Simulation summary

HfIr₃ in Pm3̄m | PBEsol (remark: doubtful: the k-mesh, or the interpolation on it, may be too coarse) | EPC constant λ 0.381
KBa₂Mn₂Bi₅ in Ama2 | r²SCAN | crystal density 7.09 g/cm^3 | signed distance to the hull of all other phases (positive above) 13 meV/atom | cohesive energy per atom 2.89 eV/atom | DOS at the Fermi level 0.11 per eV per atom
LiPF₆ in Cmc2₁ | HSE06 | calculated min. direct gap 10.32 eV
Li₂CuP₂ in Immm | r²SCAN | V/N 14.6 A^3/atom
zinc-blende BAs, (111)-plane biaxial strain: -1.6% | PET-OMat-S (machine-learned potential) | V/N 13.6 A^3/atom; vs experiment: unstrained BAs (F-43m): volume = 13.63 Å³/atom (diffraction)
BN in P6̄m2, (0001)-plane biaxial strain: -1% | TASK | calculated Eg (direct) 6.135 eV; vs experiment: BN (hexagonal layered, P63/mmc): smallest direct gap = 6.36 eV (film, 300 K, photocurrent excitation spectroscopy)
WRu₂Al in Fm3̄m | LDA | frequency of the lowest Γ-point optical mode (negative values denote imaginary frequencies) 149.1 1/cm
ThTi₂O₆ in C2/m | an independent-particle absorption spectrum (r2SCAN, shifted to HSE06's gap) | independent-particle electronic dielectric constant 4.58 | long-wavelength birefringence in the independent-particle approximation 0.038 | static refractive index in the independent-particle approximation 2.14 | birefringence at 589 nm (if below the direct band gap) 0.044 | sub-direct-gap refractive index n(589 nm) 2.20 | difference in optical absorption threshold between polarizations 0.13 eV
K₃Cu₄F₁₃ in I4/mmm | r²SCAN | crystal density 4.20 g/cm^3 | cohesive energy per atom 3.59 eV/atom | DOS at the Fermi level 0.28 per eV per atom
TlAlF₄ in C2/c | HSE06 | V/N 14.2 A^3/atom; vs experiment: TlAlF4 (P4/mmm): volume = 13.87 Å³/atom (diffraction)
ZrAl2 in Fd-3m | r²SCAN | V/N 17.6 A^3/atom
BeIn2S4 in Pc, no spin | r²SCAN | crystal density 3.87 g/cm^3 | cohesive energy per atom 3.78 eV/atom